Measured properties

In the laboratory, Co2P (P-62m, 9 atoms per cell) shows a unit-cell volume of 99 Å³.
According to lab measurements, Sc3OsC4 (Immm, Z = 2, 293 K, diffraction) has a unit-cell volume of 184 Å³.
According to lab measurements, ThCu2Ge2 (ThCr2Si2 type, I4/mmm, Z = 2) has a unit-cell volume of 175 Å³.
In the laboratory, RbAlF4 (P4/mbm, 12 atoms per cell, diffraction) shows a unit-cell volume of 165 Å³.
According to lab measurements, Gd (P63/mmc, 2 atoms per cell, 106 K, diffraction) has a unit-cell volume of 66 Å³.
In the laboratory, ZnF2 (rutile, P42/mnm, 6 atoms per cell) shows a unit-cell volume of 69 Å³.
In the laboratory, SrSnO3 (Pnma, 20 atoms per cell, powder XRD) shows a unit-cell volume of 263 Å³.
In the laboratory, Fe3BO5 (Pbam, Z = 4, diffraction) shows a unit-cell volume of 365 Å³.
According to lab measurements, GdRuAsO (ZrCuSiAs type, tetragonal, P4/nmm, Z = 2, 300 K, powder XRD) has a unit-cell volume of 132 Å³.
In the laboratory, Nb5Si3 (D8_8, P63/mcm, Z = 2) shows a unit-cell volume of 258 Å³.
According to lab measurements, NdP3O9 (C2221, 52 atoms per cell, diffraction) has a unit-cell volume of 694 Å³.
In the laboratory, TiN (Fm-3m, 8 atoms per cell) shows a unit-cell volume of 76 Å³.
According to lab measurements, MnGa2Co (Fm-3m, Z = 4, polycrystal, 295 K, synchrotron powder X-ray diffraction) has a unit-cell volume of 198 Å³.
According to lab measurements, TbH2 (cubic, Fm-3m, 12 atoms per cell) has a unit-cell volume of 144 Å³.
In the laboratory, C (2H graphite, P63/mmc, 4 atoms per cell, powder, anode from discharged Li(Ni,Co,Mn)O2 cell, before storage, X-ray diffraction) shows a unit-cell volume of 35 Å³.
In the laboratory, Ca (fcc, Fm-3m, 4 atoms per cell) shows a unit-cell volume of 174 Å³.
According to lab measurements, Sc2P3H3O9 (P63/m, 34 atoms per cell, 293 K, diffraction) has a unit-cell volume of 460 Å³.
In the laboratory, Ni2VSn (L2_1, Fm-3m, 16 atoms per cell) shows a unit-cell volume of 220 Å³.
In the laboratory, Dy2Mn2O7 (Fd-3m, 88 atoms per cell) shows a unit-cell volume of 979 Å³.
In the laboratory, H3C5N3 (P212121, 44 atoms per cell, 295 K, diffraction) shows a unit-cell volume of 519 Å³.
In the laboratory, Rb2PO3F (Pnma, Z = 4, 290 K, diffraction) shows a unit-cell volume of 508 Å³.
According to lab measurements, C7H3N2O6Rb (C2/c, Z = 4, 293 K, diffraction) has a unit-cell volume of 968 Å³.
In the laboratory, Nb3Au2 (I4/mmm, 10 atoms per cell, diffraction) shows a unit-cell volume of 173 Å³.
In the laboratory, TbFeSb3 (Pbcm, Z = 8, 298 K, diffraction) shows a unit-cell volume of 912 Å³.